Reported measurements

Task: give the experimental result for K2Cr4O13 (Pc, 38 atoms per cell, 173 K, diffraction).
Answer: unit cell volume 596.9 Å³

Task: give the experimental result for RbSmP4O12 (C2/c, Z = 4, diffraction).
Answer: unit cell volume 988.9 Å³

Q: What unit cell volume has been measured for C21H21OP (R3, hexagonal axes, 132 atoms per cell, 293 K, diffraction)?
A: 1318 Å³.

Task: give the experimental result for RuTe2 (C2 (pyrite type), Pa-3, 12 atoms per cell).
Answer: unit cell volume 257.3 Å³